Simulation summary

Q: What does r2SCAN give for tetragonal Sc2HfCo5B2 (space group P4/mbm)?
A: The E_hull is 36 meV per atom, the E_coh per atom is 5.49 eV per atom, the DOS at EF is 0.21 per eV per atom, the bare Sommerfeld coefficient is 4.9 mJ/(mol K²), the density ρ is 8.11 g/cc and the E_form (SOC) is -0.453 eV per atom.

Task: estimate the r2SCAN result for orthorhombic CmFe2AsN (space group Cmcm).
Answer: E_hull 0.0 meV per atom, E_coh per atom 4.87 eV per atom, DOS at EF 0.39 per eV per atom, bare Sommerfeld coefficient 1.12 ×10⁻⁴ k_B/K per atom, density ρ 10.26 g/cc and total moment μ_tot 6.8 μB per formula unit

Q: What does r2SCAN give for cubic RbB6 (space group Pm-3m)?
A: The E_hull is 0.0 meV per atom, the E_coh per atom is 5.42 eV per atom, the DOS at EF is 0.19 per eV per atom, the bare Sommerfeld coefficient is 3.08 mJ/(mol K²) and the density ρ is 3.22 g/cc.

Q: What does r2SCAN give for hexagonal Tm2Fe12P7 (space group P-6)?
A: The E_hull is 25 meV per atom, the DOS at EF is 0.52 per eV per atom, the bare Sommerfeld coefficient is 25.8 mJ/(mol K²), the density ρ is 7.84 g/cc and the total mag. moment w/o 4f contribution is 0.00 μB per formula unit.

Task: estimate the r2SCAN result for tetragonal ScVAu4 (space group P4/mmm).
Answer: E_hull 2 meV per atom, E_coh per atom 4.25 eV per atom, DOS at EF 0.23 per eV per atom, bare Sommerfeld coefficient 3.30 mJ/(mol K²), density ρ 13.99 g/cc and E_form (SOC) -0.541 eV per atom

Q: What does r2SCAN+rVV10 give for Sr2GaGeSe5 (space group Cmc21)?
A: The E_hull is 79 meV per atom, the E_coh per atom is 4.01 eV per atom, the DOS at EF is 0.34 per eV per atom, the bare Sommerfeld coefficient is 7.29 mJ/(mol K²) and the density ρ is 5.15 g/cc.

Task: estimate the r2SCAN result for tetragonal Rb2Al2SnSi (space group P4mm).
Answer: E_hull 46 meV per atom, E_coh per atom 2.90 eV per atom, DOS at EF 0.16 per eV per atom, bare Sommerfeld coefficient 2.22 mJ/(mol K²), density ρ 3.48 g/cc and E_form (SOC) -0.137 eV per atom

Task: estimate the r2SCAN result for monoclinic AgZnAl2 (space group P2/m).
Answer: E_hull 44 meV per atom, E_coh per atom 2.87 eV per atom, DOS at EF 0.29 per eV per atom, bare Sommerfeld coefficient 2.76 mJ/(mol K²) and density ρ 5.92 g/cc

Task: estimate the r2SCAN result for orthorhombic Mg2Pd3Cu3 (space group Pmmm).
Answer: E_hull 43 meV per atom, E_coh per atom 3.80 eV per atom, DOS at EF 0.21 per eV per atom, bare Sommerfeld coefficient 3.92 mJ/(mol K²) and density ρ 8.32 g/cc

Task: estimate the r2SCAN result for Y4Mg5Co2 (space group P2/m).
Answer: E_hull 66 meV per atom, E_coh per atom 3.19 eV per atom, DOS at EF 0.70 per eV per atom, bare Sommerfeld coefficient 18.0 mJ/(mol K²) and density ρ 3.64 g/cc

Task: estimate the r2SCAN result for tetragonal CaMg6Zn2 (space group P4/mmm).
Answer: E_hull 14 meV per atom, E_coh per atom 1.79 eV per atom, DOS at EF 0.44 per eV per atom, bare Sommerfeld coefficient 9.36 mJ/(mol K²) and density ρ 2.60 g/cc

Q: What does r2SCAN give for cubic Nb3Co6Si2 (space group Im-3m)?
A: The E_hull is 43 meV per atom, the E_coh per atom is 5.54 eV per atom, the DOS at EF is 0.76 per eV per atom, the bare Sommerfeld coefficient is 19.8 mJ/(mol K²) and the density ρ is 8.39 g/cc.

Q: What does r2SCAN give for orthorhombic LaAu2In4 (space group Pnma)?
A: The E_hull is 0.0 meV per atom, the E_coh per atom is 3.47 eV per atom, the DOS at EF is 0.30 per eV per atom, the bare Sommerfeld coefficient is 4.97 mJ/(mol K²), the density ρ is 10.03 g/cc and the E_form (SOC) is -0.580 eV per atom.
When LaAu2In4 (Pnma) is measured, the Sommerfeld coefficient is 4.998 mJ/(mol K²) (at a low temperature, from the heat capacity, on a single crystal).

Q: What does r2SCAN give for MgRh2Zn6 (space group C2/m)?
A: The E_hull is 82 meV per atom, the E_coh per atom is 2.69 eV per atom, the DOS at EF is 0.31 per eV per atom, the bare Sommerfeld coefficient is 6.66 mJ/(mol K²) and the density ρ is 8.21 g/cc.

Task: estimate the r2SCAN result for tetragonal MoCr8 (space group I4/mmm).
Answer: E_hull 59 meV per atom, E_coh per atom 3.67 eV per atom, DOS at EF 0.16 per eV per atom, bare Sommerfeld coefficient 3.51 mJ/(mol K²) and density ρ 7.13 g/cc

Q: What does r2SCAN give for tetragonal Ti2FePd (space group P4/mmm)?
A: The E_hull is 0.0 meV per atom, the E_coh per atom is 4.93 eV per atom, the DOS at EF is 0.64 per eV per atom, the bare Sommerfeld coefficient is 6.08 mJ/(mol K²) and the density ρ is 7.34 g/cc.

Q: What does r2SCAN give for orthorhombic Sr5CaZn6 (space group Cmmm)?
A: The E_hull is 47 meV per atom, the E_coh per atom is 1.82 eV per atom, the DOS at EF is 0.68 per eV per atom, the bare Sommerfeld coefficient is 19.1 mJ/(mol K²) and the density ρ is 4.24 g/cc.

Task: estimate the r2SCAN result for tetragonal Ca2MgGa7 (space group P-4m2).
Answer: E_hull 4 meV per atom, E_coh per atom 3.00 eV per atom, DOS at EF 0.21 per eV per atom, bare Sommerfeld coefficient 4.9 mJ/(mol K²) and density ρ 4.87 g/cc

Q: What does r2SCAN+rVV10 give for cubic AgHf4Te8 (space group F-43m)?
A: The E_hull is 67 meV per atom, the E_coh per atom is 4.68 eV per atom, the DOS at EF is 0.35 per eV per atom, the bare Sommerfeld coefficient is 10.8 mJ/(mol K²), the density ρ is 7.68 g/cc and the E_form (SOC) is -0.830 eV per atom.

Task: estimate the r2SCAN+U result for Sr3LaMn2O8 (space group Amm2).
Answer: E_hull 0.0 meV per atom, DOS at EF 0.05 per eV per atom, bare Sommerfeld coefficient 1.5 mJ/(mol K²) and density ρ 5.73 g/cc

Q: What does r2SCAN give for tetragonal Sr3Ca4Mg (space group P4/mmm)?
A: The E_hull is 33 meV per atom, the E_coh per atom is 1.93 eV per atom, the DOS at EF is 1.13 per eV per atom, the bare Sommerfeld coefficient is 21.36 mJ/(mol K²) and the density ρ is 2.06 g/cc.

Q: What does r2SCAN+rVV10 give for monoclinic Y5ScSb6 (space group C2/m)?
A: The E_hull is 10 meV per atom, the E_coh per atom is 4.91 eV per atom, the DOS at EF is 0.12 per eV per atom, the bare Sommerfeld coefficient is 3.2 mJ/(mol K²), the density ρ is 5.85 g/cc and the E_form (SOC) is -1.350 eV per atom.

Q: What does r2SCAN give for BaAgSn (space group Imm2)?
A: The E_hull is 0.0 meV per atom, the E_coh per atom is 3.31 eV per atom, the DOS at EF is 0.21 per eV per atom, the bare Sommerfeld coefficient is 1.50 mJ/(mol K²), the density ρ is 6.68 g/cc and the E_form (SOC) is -0.584 eV per atom.

Q: What does r2SCAN give for monoclinic Pd4Cu3Au2 (space group C2/m)?
A: The E_hull is 23 meV per atom, the E_coh per atom is 3.99 eV per atom, the DOS at EF is 0.48 per eV per atom, the bare Sommerfeld coefficient is 10.08 mJ/(mol K²), the density ρ is 12.91 g/cc and the E_form (SOC) is -0.112 eV per atom.